Computed values

* CrB-type NbB [Cmcm]: r2SCAN, at 300 K with vibrations volume at 300 K with vibrations by r2SCAN 11.51 Å³ per atom; vs experimental value: volume 11.39 Å³/atom (diffraction)